First-principles data

At the DFT-HSE06 level, triclinic C8H16CoO12 (P-1, #2) shows a sizes of the largest moments within atomic spheres (Co) of 2.64 μB.
At the DFT-HSE06 level, triclinic MnVWO6 (P-1, #2) shows a sizes of the largest moments within atomic spheres (Mn) of 4.28 μB and a sizes of the largest moments within atomic spheres (V) of 0.77 μB.
At the DFT-HSE06 level, monoclinic PdV2S5 (C2/m, #12) shows a sizes of the largest moments within atomic spheres (V) of 0.82 μB.
At the DFT-HSE06 level, LiAg2F4 (Fddd) shows a sizes of the largest moments within atomic spheres (Ag) of 0.32 μB.
According to DFT-HSE06, rhombohedral CaMn2ZrO6 (R3, #146) has a sizes of the largest moments within atomic spheres (Mn) of 4.07 μB.
At the DFT-HSE06 level, Ag7CrF12 (R-3) shows a sizes of the largest moments within atomic spheres (Cr) of 2.40 μB, a sizes of the largest moments within atomic spheres (Ag) of 0.21 μB and a sizes of the largest moments within atomic spheres (F) of 0.11 μB.
At the DFT-HSE06 level, triclinic Na4CuMo3O12 (P-1, #2) shows a sizes of the largest moments within atomic spheres (Cu) of 0.76 μB.
According to DFT-HSE06, orthorhombic LaMoO4 (Cmcm, #63) has a sizes of the largest moments within atomic spheres (Mo) of 0.44 μB.
According to DFT-HSE06, orthorhombic Na2FeTcF8 (Cmmm, #65) has a sizes of the largest moments within atomic spheres (Fe) of 3.34 μB and a sizes of the largest moments within atomic spheres (Tc) of 1.76 μB.
According to DFT-HSE06, Rb2Li2CoO4 (P-1) has a sizes of the largest moments within atomic spheres (Co) of 3.04 μB and a sizes of the largest moments within atomic spheres (O) of 0.47 μB.
At the DFT-HSE06 level, NaNi2H3S2O10 (C2/m) shows a sizes of the largest moments within atomic spheres (Ni) of 1.72 μB.
At the DFT-HSE06 level, ilmenite-type MgMnO3 shows a sizes of the largest moments within atomic spheres (Mn) of 2.65 μB. Measurements on it find an ordered moment of 2.527 μB (for Mn, 3 K, powder neutron diffraction).
At the DFT-HSE06 level, triclinic CuC10N2H8Cl4 (P-1, #2) shows a sizes of the largest moments within atomic spheres (Cu) of 0.69 μB.
According to DFT-HSE06, trigonal CaPaWO6 (P-31c, #163) has a sizes of the largest moments within atomic spheres (W) of 0.40 μB.
At the DFT-HSE06 level, orthorhombic NiP3O9 (Pccn, #56) shows a sizes of the largest moments within atomic spheres (Ni) of 0.97 μB.
According to DFT-HSE06, trigonal RbNiInBr6 (P312, #149) has a sizes of the largest moments within atomic spheres (Ni) of 1.66 μB.